Calculated properties

formula & symmetry & case & measured & method & remark & result \\
\hline
ottemannite Sn2S3 & Pnma & - & density 4.87 g/cm³ (ottemannite, synthetic), formation enthalpy -263.6 kJ/mol (orthorhombic, 298 K) & r²SCAN+rVV10 & - & formation energy relative to the convex hull 0.0 meV/atom; cohesive energy 3.76 eV/atom; ρ 4.67 g/cm3; formation enthalpy with spin-orbit coupling -0.515 eV/atom \\
nickel hafnium germanide Ni2HfGe & No. 63 & - & - & r²SCAN & - & g(E_F) 0.58 per eV per atom \\
CoNi6Ga intermetallic & No. 123 & - & - & r²SCAN & - & bulk modulus B_0 209 GPa \\
cotunnite (lead chloride) & No. 62 & (110) slab, 7.2-Å-thick slab & bulk PbCl2 (orthorhombic, Pnma): band gap 4.88 eV (298 K) & HSE & - & calculated E_gap 4.3 eV \\
Sn(100) deposited on C-ended WC(0001) (tungsten carbide type) & - & - & - & r²SCAN+rVV10 & - & interfacial work of separation 2.98 J/m^2; work of adhesion W_ad (at most 2γ_metal) 1.19 J/m^2; θ_c 0 °; film–substrate separation 1.81 Å \\
Be3ZnSe4 & P-43m & at 2.5 GPa & - & PET-OMat-S (machine-learned potential) & - & cell volume per atom 18 Å3/atom \\
alpha-alumina & No. 167 & La incorporated on the Al sublattice adjacent to an interstitial H atom & - & HSE & - & pair binding energy (positive = bound) for E_F at midgap 0.46 eV; pair binding energy (positive = bound) for E_F at the CBM 0.15 eV; pair binding energy (positive = bound) for neutral defects 0.03 eV \\
yttrium molybdenum fluoride YMo2F11 & No. 72 & - & - & r²SCAN+U & - & electron density-of-states effective mass 3.5 m0; effective conduction band density of states (300 K) 1.6e+20 per cm³; gap to the next-higher conduction band in the same spin channel 0.25 eV; m_h* 11 m0; m*_DOS,h 16 m0; effective density of states in the valence band at 300 K 1.7e+21 per cm³ \\
strontium calcium zinc oxide SrCa2ZnO4 & No. 63 & - & - & HSE & - & calculated direct band gap 4.63 eV; calculated E_g (with SOC) 4.63 eV \\
Mg13RhC14N28 & No. 164 & j: 0.1, double counting: fixed, bands: pbesol, kelvin: 600 & - & PBEsol+DMFT at 600 K with J = 0.1 eV and a fixed double counting, paramagnetic & - & energy gap from paramagnetic DMFT 0.0 eV; mass enhancement m*/m from DFT+DMFT 1.78; DMFT electronic specific heat coefficient per formula unit 36.2 mJ/(mol K²); maximum persistent local moment μ_loc (one Cartesian component, paramagnetic DMFT) 0.44 μB; largest instantaneous local magnetic moment along one axis from DMFT 1.12 μB \\
Ce2O2IBr & P4mm & - & - & r²SCAN+U & - & oxygen electric field gradient (V_zz) -0.68 ×10²¹ V/m²; asymmetry parameter η of the O EFG tensor 0.04; O quadrupolar coupling constant C_Q (absolute value) 0.423 MHz; O NQR frequency ν_NQR (highest line) 0.127 MHz; iodine electric field gradient (V_zz) 1.58 ×10²¹ V/m²; asymmetry parameter η of the I EFG tensor 0.52 \\
Ga6Al intermetallic & No. 125 & - & - & r²SCAN & - & imaginary part of the interband dielectric function at 0.5 eV 191; imaginary part of the interband dielectric function at 0.75 eV 110; imaginary part of the interband dielectric function at 1 eV 85; imaginary part of the interband dielectric function at 1.25 eV 80; imaginary part of the interband dielectric function at 1.5 eV 69; imaginary part of the interband dielectric function at 2 eV 33 \\
AlAgTeS & No. 9 & - & - & r²SCAN+rVV10 & - & mean atoms-in-molecules (AIM) basin volume for Ag 23.0 Å³; mean atoms-in-molecules (AIM) basin volume for Al 6.5 Å³; mean atoms-in-molecules (AIM) basin volume for Te 41.4 Å³; mean atoms-in-molecules (AIM) basin volume for S 29.9 Å³ \\
Y6CuAl5 & Cmmm & - & - & r²SCAN & - & elastic constant C11 137 GPa; elastic constant C12 7.3 GPa; elastic constant C13 57.3 GPa; elastic constant C22 140 GPa; elastic constant C23 53.3 GPa; elastic constant C33 92.1 GPa \\
ε-indium monoselenide & - & - & band gap 1.31 eV (4 K, near-band-edge photoluminescence peak) & mTASK & doubtful: the run may have ended in a false, metastable or unconverged electronic or spin state & calculated E_gap 1.8 eV \\
Zn2AsAt & No. 122 & - & - & r²SCAN+rVV10 & - & formation energy relative to the convex hull 0.0 meV/atom; ρ 6.19 g/cm3; formation enthalpy with spin-orbit coupling -0.256 eV/atom \\
CuBaTeF & No. 129 & - & band gap 2.3 eV (298 K, bulk sample) & revPBE+D3 & - & calculated direct band gap 0.97 eV \\
titanium copper boride Ti2CuB2 & No. 65 & - & - & r²SCAN & - & formation energy -0.7 eV/atom \\
Ag5Al4 intermetallic & No. 2 & +1.5% [001] uniaxial strain & - & r²SCAN & - & longest Ag–neighbour distance in the first coordination sphere 2.962 Å; mean transverse normal strain -0.442 % \\
α-sodium disulfide & - & conduction electrons & - & HSE06 with spin–orbit coupling & - & Seebeck coefficient at 300 K and a carrier concentration of 1e+18 cm⁻³ -485 μV/K; Seebeck coefficient at 300 K and a carrier concentration of 1e+19 cm⁻³ -292 μV/K; Seebeck coefficient at 300 K and a carrier concentration of 1e+20 cm⁻³ -132 μV/K; Seebeck coefficient at 300 K and a carrier concentration of 1e+21 cm⁻³ -69 μV/K \\
FeMnY2Ge2C & No. 8 & - & - & r²SCAN & metallic, and in good metals electrons carry most of the heat & ratio of bulk modulus to shear modulus 1.56; longitudinal wave velocity 5.38 km s⁻¹; transverse acoustic velocity 3.16 km s⁻¹; v_m 3.51 km s⁻¹; Debye temperature (Θ_D) 407 K; minimum phonon thermal conductivity 0.99 W/mK \\
manganese hafnium sulfide Mn2Hf3S8 & No. 12 & - & - & r²SCAN shifted to the HSE06 gap & - & 589 nm refractive index along an indicatrix axis inclined at 28° to a 3.07; RI at 589 nm (along b) 3.21; refractive index at 589 nm at 33° to the c axis 3.35 \\
nickel hafnium bromide NiHfBr6 & No. 163 & - & - & HSE & - & largest absolute integrated magnetization in any Ni atomic sphere 1.64 μB \\
potassium europium iron hydride KEuFeH6 & No. 216 & - & - & r²SCAN & - & formation energy -0.3 eV/atom \\